Calculated properties

[DFT-PBEsol] B2 TiRu (space group Pm-3m), +0.5% biaxial strain in the (001) plane: V/N = 14 Å³ per atom [experimental value: unstrained TiRu (Pm-3m): volume = 14.47 Å³/atom (diffraction)]
[DFT-r2SCAN] Sn2NaRbO3 (space group R32, rhombohedral): theoretical density = 4.48 g/cm3, E_hull (compound itself excluded from the hull) = 52 meV atom⁻¹, cohesive energy (E_coh) = 3.97 eV atom⁻¹